r²SCAN run on NbN in Cmcm finished: atomic volume = 10.8 Å^3/atom [expt.: NbN (Fm-3m): volume 10.57 Å³/atom (diffraction)]
r²SCAN run on Al6NbTi in Cmme, at 8 gigapascals finished: atomic volume = 14.8 Å^3/atom
r²SCAN run on In6Pd4La in P-6m2 finished: atomic volume = 20.9 Å^3/atom
r²SCAN run on WCdSr2O6 in P2_1/c finished: atomic volume = 13.7 Å^3/atom
r²SCAN+U run on vanadium(II) oxide (VO) in Cmcm finished: atomic volume = 10.0 Å^3/atom [expt.: VO (Fm-3m): volume 8.57 Å³/atom (diffraction)]
r²SCAN run on BiAgOSe in P4/nmm finished: atomic volume = 19.1 Å^3/atom
r²SCAN run on In3RhMg in Cmcm finished: atomic volume = 21.1 Å^3/atom
r²SCAN+rVV10 run on MnTi3 in Fm-3m finished: atomic volume = 16.3 Å^3/atom
LDA run on L12 NiAu3 in Pm-3m finished: atomic volume = 15.1 Å^3/atom
r²SCAN+rVV10 run on C2H2B3N3 in R3m finished: atomic volume = 7.8 Å^3/atom
GGA-PBEsol run on CrNbN in P4/nmm finished: atomic volume = 10.9 Å^3/atom [expt.: volume 11.36 Å³/atom (diffraction)]
r²SCAN+rVV10 run on NbSe5 in Cmcm finished: atomic volume = 25.0 Å^3/atom
r²SCAN run on WNi4Rh in C2/m finished: atomic volume = 11.9 Å^3/atom
r²SCAN+rVV10 run on RbTlIrCl6 in P312 finished: atomic volume = 31.0 Å^3/atom
r²SCAN run on indium orthophosphate (InPO4) in Pnma finished: atomic volume = 12.4 Å^3/atom [expt.: InPO4 (Cmcm): volume 11.75 Å³/atom (diffraction)]
r²SCAN run on CoZr2Ge in P2_1/m, biaxial ε∥ = +1%, (010) plane finished: atomic volume = 17.9 Å^3/atom
r²SCAN+D3(BJ) run on GaAl2P3Ge3S3 in P31m finished: atomic volume = 21.9 Å^3/atom
r²SCAN run on BeMn3Te4 in P-4m2 (remark: not the ground state) finished: atomic volume = 29.8 Å^3/atom
PET-OMAD-S (machine-learned potential) run on Hg2Mg4Te3S3 in P1 finished: atomic volume = 28.2 Å^3/atom
r²SCAN+rVV10 run on C8H8Cl2CoN4 in I4122 finished: atomic volume = 11.4 Å^3/atom [expt.: volume 11.93 Å³/atom (293 K, diffraction)]
r²SCAN run on TaBaO3 in P4/mmm finished: atomic volume = 13.7 Å^3/atom
r²SCAN+SOC run on VW in Fd-3m finished: atomic volume = 14.6 Å^3/atom
r²SCAN+rVV10 run on GaZn2Ti3 in Cmmm finished: atomic volume = 15.3 Å^3/atom
SG4 run on Mg2CaSb2 in P-3m1 finished: atomic volume = 27.7 Å^3/atom [expt.: volume 28.51 Å³/atom (diffraction)]
r²SCAN run on Zn2Ca3Si3 in Cmcm finished: atomic volume = 21.8 Å^3/atom
PET-OMat-S (machine-learned potential) run on Y2NiZnO6 in C2/m finished: atomic volume = 11.1 Å^3/atom
r²SCAN run on Zr2AuAl in Pmmm finished: atomic volume = 19.3 Å^3/atom
r²SCAN+rVV10 run on CdTlAsTe3 in P2_1/m finished: atomic volume = 31.2 Å^3/atom
optPBE-vdW run on cubic plumbous fluoride finished: atomic volume = 18.0 Å^3/atom [expt.: volume 17.38 Å³/atom (diffraction)]
r²SCAN run on UPuN2 in R-3m finished: atomic volume = 14.9 Å^3/atom
HSE run on PdLi5 in P-62m finished: atomic volume = 16.2 Å^3/atom
r²SCAN run on 2H-silver gallate finished: atomic volume = 12.0 Å^3/atom [expt.: AgGaO2 (Pna21): volume 13.59 Å³/atom (293 K, diffraction)]